DFT results

HSE06 hybrid DFT predicts that monoclinic WO₅Te (C2) has a calculated smallest direct gap of 4.39 eV.
optB86b-vdW predicts that monoclinic Cd₄Ni₃ (C2/m) (remark: doubtful: it includes the strain energy of another functional's geometry) has a formation energy per atom of 0.11 eV per atom.
WC gives hexagonal WNbC₂ (P6̄m2) an average DOS within approximately ±0.2 eV of the Fermi level of 0.436 states/eV per atom.
the Bethe-Salpeter equation (on r2SCAN's bands) predicts that cubic PaCeBaKO₆ (F4̄3m) has a BSE-calculated electron–hole binding energy of the lowest-lying spin-singlet exciton of 0.827 eV and an exciton singlet–triplet splitting of 222.9 meV.
HSE06 hybrid DFT predicts that orthorhombic AgBiS₂ (silver bismuth sulfide) (Pnma) has a calculated smallest direct gap of 2.02 eV.
DFT (PBEsol) gives tetragonal Co₄CsP₃ (P4mm) a formation energy per atom of -0.62 eV per atom.
r2SCAN+rVV10 predicts that orthorhombic GaI (gallium monoiodide) (Cmcm) has a density of 5.20 g/cm^3, an energy above the convex hull of competing phases of 69 meV atom⁻¹ and a cohesive energy of 2.54 eV per atom.
r2SCAN meta-GGA gives orthorhombic USr₃N₄ (Fmm2) a V/N of 17.6 Å³ per atom.
DFT (PBEsol) predicts that YAlNAs (P3m1) has a lowest ω_opt(Γ) (< 0 if imaginary) of 113.7 cm-1.
r2SCAN meta-GGA predicts that orthorhombic AuKSb (Pmmn) has a density of 6.13 g/cm^3, an energy above the convex hull of competing phases of -11 meV atom⁻¹ and a cohesive energy of 2.77 eV per atom.
HSE06 hybrid DFT gives rhombohedral LaCsS₂ (R3m) a calculated smallest direct gap of 3.66 eV.
r2SCAN meta-GGA predicts that fcc copper has a total EPC strength λ of 0.125 and an electronic MFP λe (T = 300 K) of 39.81 nm. Measurements on it find an electron–phonon coupling constant of 0.08 (femtosecond pump-probe reflectivity).
DD-r2SCANH with spin-orbit coupling gives monoclinic SrCaTe₂O₆ (P2₁/m) a smallest vertical gap relative to the band gap Eg, both from DD-r2SCANH of 0.21 eV.
DFT (PBEsol) predicts that ZrTaC2 (P4/mmm) has a Debye temperature derived from elastic moduli of 651.3 K.
DFT (PBE) gives HfBe7 (P-6m2) (remark: doubtful: it includes the strain energy of another functional's geometry) a mixing enthalpy (reference states: Be and Hf, both in space group P63/mmc) of 284.4 meV atom⁻¹.
r2SCAN meta-GGA predicts that Ra2IBrF2 (P4/nmm) has a formation energy per atom of -3.25 eV per atom.
r2SCAN+rVV10 predicts that tetragonal TcVI₆ (P4₂/m) has a calculated smallest direct gap of 0.35 eV.
r2SCAN+U predicts that double perovskite MoMgBa₂O₆ has a calculated smallest direct gap of 2.60 eV. Experimentally, it has a band gap of 2.7 eV (powder, diffuse reflectance).
r2SCAN meta-GGA gives tetragonal ordered Cd₀.₅Zn₀.₅S (P4̄m2) (at a pressure of 1 GPa) a directionally averaged hole effective mass (harmonic mean) of 0.373 m_0.
optB86b-vdW predicts that triclinic TlCs₃PoS (P1̄) has a calculated smallest direct gap of 1.85 eV.
PET-OMat-S (machine-learned potential) gives half-Heusler SnCoNb a directionally averaged lattice thermal conductivity κL at 300 K of 16.52 W/m·K and a mean phonon thermal conductivity κph at 300 K, excluding phonon-isotope scattering of 16.90 W/m·K. Experimentally, SnCoNb (F-43m) has a thermal conductivity of 9.8 W/(m K) (polycrystal, 323 K, less the electrons' part, laser flash).
r2SCAN+rVV10 predicts that SbP6Cl3 (P31m) has a V/N of 24.9 Å³ per atom.
the Bethe-Salpeter equation (on r2SCAN's bands) gives rhombohedral InYNa₂O₄ (R3̄m) a BSE-calculated electron–hole binding energy of the lowest-lying spin-singlet exciton of 0.483 eV and an exciton singlet–triplet splitting of 82.5 meV.
r2SCAN+U gives orthorhombic Ni₁₅O₁₆ (Cmmm) a net magnetic moment μ of 0.13 μB per atom.
DFT (PBEsol) predicts that the rhombohedral SnPbSe₂(112̄0) surface (R3̄m) (film thickness 8.5 Å) has a surface ionization energy of 4.58 eV.
DFT (PBEsol) gives the orthorhombic ordered Ta₀.₅Nb₀.₅N(100) surface (Imm2) (film thickness 7.3 Å) an average DOS within approximately ±0.2 eV of the Fermi level of 0.526 states/eV per atom.
r2SCAN meta-GGA predicts that orthorhombic SnHf₂O₆ (Immm) has a density of 9.822 g/cm^3, an average distance from each atom to its closest neighbor of 2.176 Å, a lattice parameter a of 3.539 Å, a unit cell dimension b of 5.052 Å, a c-axis lattice parameter of 10.81 Å and a mean Sn-site bond distance (CN = 8) of 2.190 Å.
r2SCAN meta-GGA gives hexagonal SrF₂ (strontium fluoride) (P6̄2m) a static k value of 10.0. As measured, SrF2 (Fm-3m) has a static permittivity of 6.45 (single crystal, 300 K, at 8.5 GHz).
DFT (PBEsol) predicts that cristobalite-like boron phosphate ((100) biaxial strain, ε = +3%) has a compression modulus of 47 GPa. As measured, BPO4 (I-4) has a bulk modulus of 56 GPa (powder, high-pressure X-ray diffraction).
DFT (PBE) predicts that hexagonal Al₂Os₃La (P6/mmm) has a V/N of 17.9 Å³ per atom.
DFT-LDA gives Li4IBr3 (Pm-3m) a static k value of 19.8.
r2SCAN+rVV10 predicts that orthorhombic BaZnOS (barium zinc oxysulfide) (Cmcm) has a net magnetic moment μ of 0.00 μB per atom.